* TaW2ReB4 (Pmm2): DFT (r2SCAN) mean atomic volume 10.4 A^3/atom
* BaGaSnH (P3m1): DFT-PBEsol mean atomic volume 23.1 A^3/atom
* Ge (Ia-3): SevenNet-l3i5 (machine-learned potential) mean atomic volume 22.0 A^3/atom; vs measured: Ge (Fd-3m): volume 22.63 Å³/atom (298 K, diffraction)
* CSi7 (R3m): DFT-PBEsol mean atomic volume 17.5 A^3/atom
* B2 MgAg (Pm-3m): LAK mean atomic volume 19.1 A^3/atom; vs measured: volume 17.64 Å³/atom (diffraction)
* Sb2ScFeO6 (R3m): DFT (LDA) (remark: not the ground state) mean atomic volume 13.3 A^3/atom
* SrRuSi (P4/nmm), no spin: DFT-PBE mean atomic volume 25.0 A^3/atom
* Cu3Au-type ZnPt3: DFT (LDA) mean atomic volume 14.2 A^3/atom; vs measured: volume 14.75 Å³/atom (diffraction)
* CrVMoO7 (P-1): r2SCAN+U mean atomic volume 14.0 A^3/atom; vs measured: volume 13.93 Å³/atom (293 K, diffraction)
* (NH4)2WCl6 (Fm-3m): r2SCAN+rVV10 mean atomic volume 13.8 A^3/atom
* Nd2TiO2Se3 (Cmcm): DFT (r2SCAN) mean atomic volume 21.3 A^3/atom
* NaCl-type SrS, at p = 6 GPa: DFT (r2SCAN) mean atomic volume 25.2 A^3/atom; vs measured: SrS (Fm-3m) at ambient pressure: volume 27.14 Å³/atom (diffraction)